First-principles data

| compound | space group | system | functional | remark | result | measured |
|---|---|---|---|---|---|---|
| ZrPd3Ge2 | Pmc21 | Bi substituting for Ge (next to 8 Pd and 1 Zr), 1 in 8 | r2SCAN+SOC | - | mean density of states in a window of roughly ±0.4 eV centred on EF 0.530 states/eV per atom | - |
| trigonal SiTe3Y | P-31m | sheet, 2 layers | r2SCAN+rVV10 | - | surface ionization potential (IP) 5.93 eV | - |
| TiP2O7 | P21 | - | r2SCAN shifted to the HSE06 gap | - | direct absorption edge (α = 1 μm⁻¹) 4.73 eV; calculated offset of the absorption onset above the band gap 0.09 eV; direct absorption edge (α = 10 μm⁻¹) 4.86 eV; direct-transition absorption coefficient α(589 nm) 0.00 per μm; maximum theoretical PV efficiency for a 0.5-micrometer-thick absorber (direct absorption only) 0.0 % | - |
| MnPuF6 | Fm-3m | - | r2SCAN+U | - | saturation magnetisation μ_0M_s 0.68 T | - |
| AsO3Sb | - | sheet | r²SCAN | - | ionization potential (IP) 6.27 eV | - |
| cubic Ca3InTe4 | Pm-3m | - | r²SCAN | - | shear modulus 22 GPa; modulus of elasticity in tension 57 GPa | - |
| quartz-type gallium arsenate | - | Mo atom occupying an As lattice site, in the growth that favours it most | r2SCAN with HSE06 band edges | further charges may be stable | defect formation energy ΔHD,q (q = +1, EF = EV) -2.84 eV; defect formation energy ΔHD,q (q = 0, EF = EV) 1.59 eV; defect formation energy ΔHD,q (q = -1, EF = EV) 6.00 eV | - |
| orthorhombic Ni2SnTi | Cmcm | - | r²SCAN | - | calculated electronic band gap 0.00 eV | Ni2SnTi (Heusler, Fm-3m): band gap 0 eV (a metal, no gap) |
| hexagonal Se4Ta3 | P6_3/m | - | r²SCAN | - | highest lattice vibrational frequency 262 1/cm; phonon band center 161 1/cm; Debye temperature from the first moment of the phonon density of states 308 K; max. phononic bandgap width 7 1/cm; energy of zero-point lattice vibrations 29.9 meV per atom; isochoric specific heat capacity (298 K) 0.192 J/(g K) | - |
| fluoborite (BF3Mg3O3) | - | Cl atom occupying an O lattice site | DD-RSH-CAM | - | ε(-/+) − Ev 7.64 eV; Ec − ε(-/+) 3.08 eV | - |
| rhombohedral MnS10Ta4 | R3m | - | r2SCAN+rVV10 | - | N(EF) with SOC 0.41 per eV per atom; atomisation energy per atom including spin-orbit effects 5.46 eV/atom | - |
| BaNiO2 | Cmcm | - | r2SCAN+U | - | V/N 15.7 Å³/atom | volume 15.58 Å³/atom (diffraction) |
| triclinic F3O3V2 | P1 | - | r2SCAN+U shifted to the HSE06 gap | - | refractive index n at 44° from [010] (λ = 589 nm) 1.78; refractive index for 589 nm light polarised parallel to the a-axis 2.45; n(589 nm) at 29° from c 2.67 | - |
| rhombohedral Li3CmS3 | R-3 | - | r²SCAN | - | number of electrons in occupied 6d states per curium atom 1.9; number of electrons in occupied 5f states per curium atom 7.2; centre of the filled Cm 5f band with respect to the valence band maximum -1.89 eV; S 3p orbital occupancy per atom 5.0; normalized first moment of the occupied S 3p projected density of states about the VBM -1.55 eV | - |
| MoSnSb | Fddd | - | r²SCAN | - | interband ε2 at 0.5 eV 55; interband ε2 at 0.75 eV 35; interband ε2 at 1 eV 24; interband ε2 at 1.25 eV 21; interband ε2 at 1.5 eV 16; interband ε2 at 2 eV 18 | - |
| triclinic Ag3AuHg2O8 | P-1 | - | r²SCAN | - | V/N 13.0 Å³/atom | - |